Crystal	Symmetry	System	experiment	Method	Remark	Result
orthorhombic CuNiAsS$_2$	Cmc2$_1$	-	-	r²SCAN	-	single-crystal elastic constant C44 22.7 GPa; single-crystal elastic constant C55 46.6 GPa; single-crystal elastic constant C66 47.7 GPa
orthorhombic CuC$_2$N$_3$	Cmcm	(001) biaxial strain, ε = +1%	unstrained CuC2N3 (Cmcm): highest zone-centre phonon = 2294 cm⁻¹ (powder, Raman and infrared spectroscopy)	rVV10	without LO-TO splitting	maximum zone-center phonon frequency (no LO-TO splitting) 2322 cm-1
orthorhombic Y$_6$Pd$_2$Ag	Immm	neutral Pd vacancy, 4i site at (0, 0, 0.37), Pd-rich conditions	-	r²SCAN	-	unrelaxed E$_{form}$ 2.37 eV
orthorhombic TiSbTe	Immm	-	-	r²SCAN	-	shear modulus 53.4 GPa; E-modulus 130 GPa; Poisson ratio (ν) 0.22; D$_{calc}$ 7.05 g/cm³; K 77.7 GPa; universal anisotropy index (5G_V/G$_R$ + K$_V$/K$_R$ − 6) 0.76
monoclinic CsCuSe$_2$	P2$_1$/c	-	-	HSE	-	calculated electronic band gap 1.88 eV
Cs2HfF6	P-3m1	(10-10) surface, ending in Cs over F, from the bulk band edges	-	HSE	-	surface EA -0.75 eV
monoclinic Rb$_2$WO$_4$	C2/m	-	-	r²SCAN	-	energy above the convex hull 0.0 meV atom⁻¹; cohesive energy E$_c$ 5.34 eV atom⁻¹; D$_{calc}$ 4.86 g/cm³; formation energy with SOC -2.357 eV atom⁻¹
monoclinic TeSe$_2$	C2	[010] axis strained uniaxially by +1.6%	-	rVV10	doubtful: it relaxed to a cell whose proportions differ from the given one's by over 8%	calculated minimum direct energy gap 0.422 eV
La$_2$BiO$_2$(101)/hexagonal cadmium sulfide (0001)A interface	-	-	-	r2SCAN+rVV10	this method failed a lab check: work of separation	ideal work of separation 1.20 J m⁻²
rutile SnO$_2$	-	F-N pair (F$_{\mathrm{O}}$–N$_{\mathrm{O}}$)	-	HSE	shallow levels aren't counted	lowest stable charge state 0 e
rhombohedral Ge$_{17}$Se$_2$	R$\bar{3}$m	-	-	HSE	-	calculated minimum direct band gap 0.78 eV
Hf2TiInN	P4/mmm	-	-	r²SCAN	-	C$_{abs}$/V of a small sphere in water (400–700 nm) 11 μm²/μm³; C$_{abs}$/V of a small sphere in water (700–1350 nm) 5.6 μm²/μm³
hexagonal YAg$_6$Al$_4$	P$\bar{6}$m2	substitutional Cd impurity at the Ag site (11-fold site), 1 out of 18	-	GGA-PBEsol	-	energy of substitution 0.25 eV
La2Pd3AuSi4	P-4m2	-	-	r²SCAN	-	electronic density of states N(E$_F$) with SO coupling 0.40 per eV per atom
tetragonal Sr$_4$Cu$_2$WMoO$_{12}$	P4/m	-	-	r²SCAN	-	ab-plane effective electron mass 1.0 m_e
monoclinic CsTlPu$_2$Cl$_8$	P2/m	-	-	r2SCAN+U	-	calculated electronic band gap 2.03 eV
monoclinic SrSF	C2/m	-	-	r²SCAN	-	distance between nearest sulfur atoms 2.10 angstrom; minimum Sr–F interatomic distance 2.48 angstrom
tetragonal NbPt$_4$Be$_3$	P4/mmm	-	-	r²SCAN	-	ρλ along the worst axis 19.7 ×10⁻¹⁶ Ω m²
hexagonal Zr$_4$C$_2$AsSe	P$\bar{6}$m2	-	-	BEEF-vdW	-	density of states within about 0.2 eV of the Fermi energy 0.392 states/eV per atom
hexagonal Sc$_3$NiAl$_3$Sn$_2$	P$\bar{6}$2m	-	-	r²SCAN	-	plasma energy 3.27 eV; square root of the mean-square Fermi velocity 3.56 ×10⁵ m/s; ρ$_{0λ}$ product 19.4 ×10⁻¹⁶ Ω m²; ħω_p,min 2.69 eV; highest plasma frequency ω$_p$ in any direction 3.53 eV; resistivity–mean free path product along the best axis 16.8 ×10⁻¹⁶ Ω m²
trigonal Ti$_3$Ir$_2$Zn	P$\bar{3}$m1	-	-	r²SCAN	elastically unstable	single-crystal elastic constant C11 288 GPa; single-crystal elastic constant C12 171 GPa; single-crystal elastic constant C13 112 GPa; single-crystal elastic constant C33 204 GPa; single-crystal elastic constant C44 -34.9 GPa; single-crystal elastic constant C14 5.4 GPa
CrB-type ZrSi	-	[010] axis strained uniaxially by +1.2%	-	r²SCAN	-	lowest Γ-point phonon frequency excluding acoustic modes (imaginary reported as negative) 161.1 cm-1
orthorhombic Sr$_2$ZnTeS$_5$	Cmc2$_1$	-	-	r²SCAN	signs depend on the cell's orientation	d31 coefficient for second-harmonic generation -60.3 pm/V; d33 coefficient for second-harmonic generation -31.8 pm/V; d32 coefficient for second-harmonic generation -2.05 pm/V
monoclinic alumina(100)/copper gallium telluride (103)	-	-	-	r2SCAN+rVV10 with HSE06 band edges	-	valence band offset of Al$_2$O$_3$ with respect to CuGaTe$_2$ -3.13 eV; conduction band offset of Al$_2$O$_3$ with respect to CuGaTe$_2$ 2.31 eV